r²SCAN gives trigonal lead cadmium telluride (Pb2CdTe3) in P-3m1 a formation enthalpy of -0.47 eV atom⁻¹.

r2SCAN+rVV10 predicts that monoclinic molybdenum technetium chloride (MoTcCl7) in C2/m has a formation enthalpy of -1.14 eV atom⁻¹.

GGA-PBE gives scheelite hafnium germanate (remark: doubtful: it includes the strain energy of another functional's geometry) a formation enthalpy of -2.53 eV atom⁻¹.

r²SCAN predicts that tetragonal ThGeSiN4 in I-4 has a formation enthalpy of -1.02 eV atom⁻¹.

r2SCAN+rVV10 predicts that tetragonal barium chromium oxide (BaCrO3) in P4/mmm has a formation enthalpy of -2.67 eV atom⁻¹.

PET-OMat-S (machine-learned potential) gives NbTaW2 in P4/mmm a formation enthalpy of -0.05 eV atom⁻¹.

r2SCAN+rVV10 predicts that Cu2Ga2Te3S in Fmm2 has a formation enthalpy of -0.38 eV atom⁻¹.

DFT-LDA gives Cu3Au-type ZnPt3 a formation enthalpy of -0.32 eV atom⁻¹.

rev-vdW-DF2 gives Cs2HfF6 in P-3m1 a formation enthalpy of -3.58 eV atom⁻¹.

In experiments on SrSi2 (I41/amd), the formation enthalpy is -120.9 kJ/mol (298 K, Knudsen effusion mass spectrometry and weight loss). PBE+D4 gives beta-SrSi2 in I41/amd (remark: doubtful: it includes the strain energy of another functional's geometry) a formation enthalpy of -0.36 eV atom⁻¹.

r2SCAN+D4 predicts that orthorhombic silver mercury gallium selenide (AgHgGaSe3) in C222_1 has a formation enthalpy of -0.43 eV atom⁻¹.

r²SCAN gives monoclinic sodium technetium fluoride (NaTcF5) in C2/c a formation enthalpy of -2.63 eV atom⁻¹.

vdW-DF-cx gives monoclinic Mg(OH)2·H2O in C2 a formation enthalpy of -1.45 eV atom⁻¹.

GGA-PBEsol predicts that hexagonal NbCu intermetallic in P6_3/mmc has a formation enthalpy of 0.58 eV atom⁻¹.

r2SCAN+rVV10 predicts that BaSnP2S6 in P21 has a formation enthalpy of -0.91 eV atom⁻¹.

HSEsol gives hexagonal potassium silver sulfide (KAgS) in P6_3/mmc a formation enthalpy of -0.75 eV atom⁻¹.

SevenNet-0 (machine-learned potential) predicts that tetragonal TiHfCAs in P4/mmm has a formation enthalpy of -0.40 eV atom⁻¹.

In experiments on MoO3 (Pnma), the formation enthalpy is -755.3 kJ/mol, or -1.957 eV/atom (298 K). r²SCAN gives α-molybdenum trioxide a formation enthalpy of -2.04 eV atom⁻¹.

DFT-LDA gives tetragonal ordered InP0.5As0.5 in I-42d a formation enthalpy of -0.21 eV atom⁻¹.

GGA-PBEsol predicts that cubic sodium vanadium selenide (Na3VSe4) in I-43m has a formation enthalpy of -0.87 eV atom⁻¹.

r2SCAN+U predicts that NiO2 in R-3m has a formation enthalpy of -0.69 eV atom⁻¹.

r2SCAN+rVV10 predicts that Cu2B3N3I2 in P321 has a formation enthalpy of -0.89 eV atom⁻¹.

r2SCAN+rVV10 predicts that trigonal yttrium copper sulfide (YCuS2) in P3m1 has a formation enthalpy of -1.61 eV atom⁻¹.

r2SCAN+rVV10 gives tetragonal SrLa2GeSe2 in I4mm a formation enthalpy of -1.88 eV atom⁻¹.

r2SCAN+rVV10 gives MnAlSi in Fdd2 a formation enthalpy of -0.28 eV atom⁻¹.

r²SCAN gives monoclinic chromium vanadium oxide (CrV2O5) in Cc a formation enthalpy of -2.57 eV atom⁻¹.

r2SCAN+U+rVV10 predicts that SrCaFe2O4 in P4/mmm has a formation enthalpy of -2.34 eV atom⁻¹.

GGA-PBEsol gives trigonal CdMn2SiO6 in P-3m1 (remark: not the ground state) a formation enthalpy of -1.53 eV atom⁻¹.

RPBE predicts that Zr2MoC in P63/mmc (remark: doubtful: it includes the strain energy of another functional's geometry) has a formation enthalpy of -0.20 eV atom⁻¹.

r2SCAN+D3(BJ) predicts that triclinic NaLiH8N6C6O8 in P1 (remark: doubtful: it includes the strain energy of another functional's geometry) has a formation enthalpy of -0.92 eV atom⁻¹.

In experiments on CoAs (CoP type, Pnma), the formation enthalpy is -13.6 kcal/mol (298 K). GGA-PBEsol gives CoAs in P63/mmc a formation enthalpy of -0.33 eV atom⁻¹.

r²SCAN predicts that tetragonal Ca2MgZn2 intermetallic in P4/mbm has a formation enthalpy of -0.20 eV atom⁻¹.